DFT results

rVV10 run on Au4H4SeS3 (Cm, no. 8) (remark: without LO-TO splitting) finished: highest zone-center phonon frequency = 2417 cm⁻¹
r2SCAN+U run on NiCa2SbO6 (P-1, no. 2) (remark: without LO-TO splitting) finished: highest zone-center phonon frequency = 699 cm⁻¹
rVV10 run on C3H5Cl5NNb (Pna21) (remark: without LO-TO splitting) finished: highest zone-center phonon frequency = 3060 cm⁻¹
MACE-MPA-0 (machine-learned potential) run on In5Ta4Zn (P4/mmm, no. 123) (remark: without LO-TO splitting) finished: highest zone-center phonon frequency = 145 cm⁻¹
PET-OMat-S (machine-learned potential) run on CuTiB (Cmcm, no. 63) (remark: without LO-TO splitting) finished: highest zone-center phonon frequency = 848 cm⁻¹
HSE06 run on KHCl2 (R-3m, no. 166) (remark: without LO-TO splitting) finished: highest zone-center phonon frequency = 795 cm⁻¹
r2SCAN run on Al2NP (P3m1, no. 156), ε_biax = +1.6% in the (11-20) plane, all other strains zero (remark: without LO-TO splitting) finished: highest zone-center phonon frequency = 636 cm⁻¹
r2SCAN+rVV10 run on GaRbCl4 (Pnma, no. 62) (remark: has imaginary modes; without LO-TO splitting) finished: highest zone-center phonon frequency = 400 cm⁻¹
PBEsol run on Sc2LaCu (P4mm) (remark: without LO-TO splitting) finished: highest zone-center phonon frequency = 198 cm⁻¹
r2SCAN run on La2SF4 (P4_2/mnm, no. 136) (remark: without LO-TO splitting) finished: highest zone-center phonon frequency = 388 cm⁻¹
r2SCAN run on potarite (PdHg) (P4/mmm) (remark: without LO-TO splitting) finished: highest zone-center phonon frequency = 154 cm⁻¹
r2SCAN run on Cu2InGaSe4 (I-4), -1% uniaxial strain along [110] (remark: without LO-TO splitting) finished: highest zone-center phonon frequency = 234 cm⁻¹
r2SCAN+rVV10 run on C4H6O4 (P2_1/c, no. 14) (remark: without LO-TO splitting) finished: highest zone-center phonon frequency = 3096 cm⁻¹
SevenNet-0 (machine-learned potential) run on Au2Cu3 (I4/mmm) (remark: without LO-TO splitting) finished: highest zone-center phonon frequency = 176 cm⁻¹
r2SCAN run on Cd2HgSe3 (Cmc21) (remark: without LO-TO splitting) finished: highest zone-center phonon frequency = 189 cm⁻¹
HSE06 run on IrCsTe2 (P6_3/mmc, no. 194) (remark: without LO-TO splitting) finished: highest zone-center phonon frequency = 184 cm⁻¹
PBEsol run on WTa2O8 (Cm, no. 8) (remark: without LO-TO splitting) finished: highest zone-center phonon frequency = 981 cm⁻¹
PBEsol run on ZnPd6Hf (P4/mmm, no. 123), biaxial ε∥ = +1.5%, (001) plane (remark: without LO-TO splitting) finished: highest zone-center phonon frequency = 215 cm⁻¹
GFN1-xTB (tight binding) run on rock-salt TiC (Fm-3m, no. 225), +2% strain applied along the [111] axis (remark: without LO-TO splitting) finished: highest zone-center phonon frequency = 376 cm⁻¹
PBEsol run on Ga4AsBi3 (P-43m, no. 215) (remark: without LO-TO splitting) finished: highest zone-center phonon frequency = 211 cm⁻¹
r2SCAN+rVV10 run on CsBeCrSe3 (Cmcm) (remark: without LO-TO splitting) finished: highest zone-center phonon frequency = 526 cm⁻¹
PET-OMat-S (machine-learned potential) run on SbB3N4 (Amm2, no. 38) (remark: without LO-TO splitting) finished: highest zone-center phonon frequency = 1771 cm⁻¹
r2SCAN run on CrGe (P2_13, no. 198) (remark: without LO-TO splitting) finished: highest zone-center phonon frequency = 306 cm⁻¹
rVV10 run on RuN3O3Br (P6_3mc, no. 186) (remark: without LO-TO splitting) finished: highest zone-center phonon frequency = 1780 cm⁻¹
r2SCAN+rVV10 run on Ir2NiSe5 (Cmcm, no. 63) (remark: has imaginary modes; without LO-TO splitting) finished: highest zone-center phonon frequency = 301 cm⁻¹
Stillinger-Weber (force field) run on ordered ZnSe0.2Te0.8 (I-4m2, no. 119) (remark: without LO-TO splitting) finished: highest zone-center phonon frequency = 304 cm⁻¹
PBEsol run on SiTe2 (I-42d, no. 122), +0.8% strain applied along the [001] axis (remark: without LO-TO splitting) finished: highest zone-center phonon frequency = 374 cm⁻¹
r2SCAN run on SiC (P3m1) (remark: without LO-TO splitting) finished: highest zone-center phonon frequency = 944 cm⁻¹ [experiment: SiC (3-layer polytype, F-43m): highest zone-centre phonon = 795 cm⁻¹ (Raman)]
HISS run on ZnNb2Sc (P4/mmm, no. 123) (remark: without LO-TO splitting) finished: highest zone-center phonon frequency = 261 cm⁻¹
PET-OMAD-S (machine-learned potential) run on Cu4Zn3 (Immm) (remark: without LO-TO splitting) finished: highest zone-center phonon frequency = 221 cm⁻¹
r2SCAN run on Pd3La4O8 (I4/mmm, no. 139), biaxial ε∥ = +1.6%, (001) plane (remark: without LO-TO splitting) finished: highest zone-center phonon frequency = 535 cm⁻¹
SevenNet-0 (machine-learned potential) run on ordered Hg0.75Zn0.25S0.25Te0.75 (R3m, no. 160), biaxial ε∥ = +1.2%, (11-20) plane (remark: without LO-TO splitting) finished: highest zone-center phonon frequency = 248 cm⁻¹